As measured, WTe2 (1T', 6-layer polytype) has a band gap of 0.06 eV (quantum spin Hall monolayer on bilayer graphene/6H-SiC, ARPES). DFT-r2SCAN predicts that tungsten ditelluride [P-6m2] has a r²SCAN energy gap without spin-orbit interaction of 1.09 eV.

PBEsol+SOC predicts that CoSnBr6 [R-3] has a magnetic moment per atom of 0.37 Bohr magnetons per atom.

DFT-r2SCAN predicts that the Au2HfAl (111) surface [Fm-3m] (terminated by Al over Au and, on the other side, terminated by Au over Hf) has an average surface energy of 1.27 J/m² and an average tensile surface stress (τ11 + τ22)/2 of 3.0 N/m.

DFT-r2SCAN predicts that Y3As2Se [P-3m1] has an unscreened free-carrier plasma energy ħω_p of 3.90 eV, a smallest eigenvalue of the unscreened plasma frequency tensor of 3.18 eV, a ħω of the lowest plasmon of 1.39 eV, an optical transparency window width ΔE above the plasmon of 0.44 eV, a solar absorptance of an opaque sample of 60 % and a daylight transmittance of a 10 nm film of 61 %.

Measurements on CrPt3 (Pm-3m) find an ordered moment of 2.88 μB (for Cr, polarized neutron diffraction). PBEsol+SOC gives CrPt3 [I4/mmm] (parallel (FM) spin order) a density of electronic states g(E) within roughly 0.4 eV on either side of the Fermi level of 1.096 states/eV per atom, a largest atomic spin magnetic moment of 2.192 μ_B and a largest magnitude of the atomic orbital moment μL of 0.118 μ_B.

DFT-HSE06 gives In3Al3Sb2As4 [P3m1] (at 2 GPa) a cell parameter a of 4.240 angstrom, a lattice parameter c of 20.73 angstrom, a D_calc of 4.982 g/cm3, an average nearest-neighbor distance ⟨dNN⟩ of 2.544 angstrom, a shortest bond length from Al to its first coordination sphere of 2.429 angstrom and a longest Al bond length in the first coordination shell of 2.635 angstrom.

DFT-r2SCAN gives Ti2Co2Pt [P4/mbm] a Co–Co nearest-neighbor distance of 2.31 angstrom, a distance between the nearest titanium and cobalt atoms of 2.41 angstrom and a distance between the nearest cobalt and platinum atoms of 2.69 angstrom.

DFT-r2SCAN predicts that Ti2Rh2SbAs [Pm] has a bulk modulus K of 161 GPa.

r2SCAN+U gives Co2GeO3 [P-1] (at a temperature of 300 K) a median mean free path (MFP) of heat-conducting phonons of 35 nm, a median phonon group velocity (heat-carrying modes) of 2.5 km/s and a median lifetime of heat-carrying phonons of 12 ps.

HSE12 predicts that NbTe [P-6m2] has a V/N of 20.9 Å³ per atom.

DFT-r2SCAN gives the (20-1) surface of monoclinic GaAlO3 [C2/m] (ending in half a plane of Al over 2 O) a displacement of surface aluminum atoms away from the middle of the slab of -1.21 angstrom.

DFT-r2SCAN predicts that Ti2Cu2Zn [I4/mmm] has a magnetic moment per atom of 0.00 Bohr magnetons per atom.

DFT-r2SCAN gives FeIr3 [Pm-3m] a single-axis rms displacement u_rms (Fe, 0 K) of 0.040 angstrom and a single-axis rms displacement u_rms (Ir, 0 K) of 0.027 angstrom.

DFT-r2SCAN gives Au2CrO2 [P-3m1] ((0001)-plane biaxial strain: +0.5%) a theoretical Eg of 0.00 eV.

DFT-r2SCAN gives Ca5V3O13 [P6_3/m] a magnetic moment per atom of 0.00 Bohr magnetons per atom.

HSE06+SOC gives Sr3Si2P4 [C2/c] a σ/τ (undoped, 900 K) of 0.00063 ×10¹⁸ per Ω m s.